Calculated properties

compound, symmetry, system, functional, remark, mean atomic volume [Å³ per atom], expt.
Mg3ZnS4, Cmmm, -, PBEsol+D3, -, 16.7, -
MgPb2SnSe2S2, #11, superlattice with a 2 + 2 repeat, MACE-MPA-0 (machine-learned potential), -, 25.9, -
CuInSi2O6, #155, -, r2SCAN, -, 8.8, -
intermetallic AgNi2Sn, #123, -, PBEsol, -, 14.2, -
molybdenum niobium tantalum carbide MoNb2TaC4, #25, -, HSE06, -, 10.8, -
ScSbCo2O6, R3, -, HSE06, not the ground state, 11.1, -
calcium yttrium nickel fluoride CaY8Ni3F32, #12, -, r²SCAN+U, -, 13.5, -
titanium palladium phosphide TiPdP, #189, -, PBEsol, -, 14.0, -
chromium manganese phosphide CrMn3P4, #6, -, r2SCAN, -, 13.8, -
carbon dioxide (CO2), #5, -3% isotropic strain within the (001) plane, optB88-vdW, -, 9.0, "unstrained CO2 (Pa-3): volume 14.82 Å³/atom (150 K, diffraction)"
potassium dysprosium protactinium sulfide K2Dy2PaS6, #12, -, r²SCAN+rVV10, -, 28.0, -
SrZr0.75Hf0.25O3, #62, randomly substituted solid solution, r2SCAN, -, 13.8, -
Cs4LiMgFe2(CN)12, R-3m, -, r2SCAN, -, 17.9, -
Cd15ReO8Te8, C2, -, r2SCAN, -, 23.8, -
FePS3, C2/m, -, HSE06+D3, D3 may have made this false, 18.7, volume 19.57 Å³/atom (diffraction)
barium cobalt platinum nitride Ba2CoPtN, #123, -, PBEsol, not the ground state; doubtful, 21.7, -
barium nickel bismuth nitride Ba2NiBiN, #123, -, r²SCAN+rVV10, -, 26.2, -
Zn2Ge2P2SbAs, P1, +0.8% biaxial strain in the (001) plane, r²SCAN+D3(BJ)-ATM, -, 22.4, -
AlB5N6, #156, 3 GPa, PET-OMat-S (machine-learned potential), -, 6.7, -
KCuHfSe2S, #63, -, r2SCAN, -, 22.8, -
Rb4Ge(P2Se6)2, Pca21, -, rVV10, -, 30.2, "volume 30.18 Å³/atom (293 K, diffraction)"
intermetallic Y3Rh2AuZn3, #189, -, r2SCAN, -, 19.4, -
intermetallic IrCu6, #166, -, PBEsol, -, 11.9, -
CsClF2, C2/m, -, PET-MAD-S 1.6+D3(BJ) (machine-learned potential), -, 27.6, -
cesium protactinium selenide Cs2PaSe3, #12, -, r²SCAN+rVV10, -, 36.6, -
InGa3N2As2, P-4m2, -, PET-OMat-S (machine-learned potential), -, 18.1, -
rubidium barium tantalum oxide RbBa2TaO5, #71, -, MACE-MPA-0+D3(BJ) (machine-learned potential), -, 18.2, -
magnesium hafnium tantalum nitride MgHfTaN3, #160, -, r2SCAN, -, 11.0, -
TbBS3, Pna21, -, r2SCAN, -, 19.3, "volume 19.09 Å³/atom (298 K, diffraction)"
intermetallic BaZn2Al4, #65, -, r2SCAN, -, 20.4, -
rubidium calcium indium bromide RbCaInBr6, #163, -, r²SCAN+rVV10, -, 36.4, -
indium vanadium oxide InVO3, #9, -, r²SCAN+U, -, 11.3, -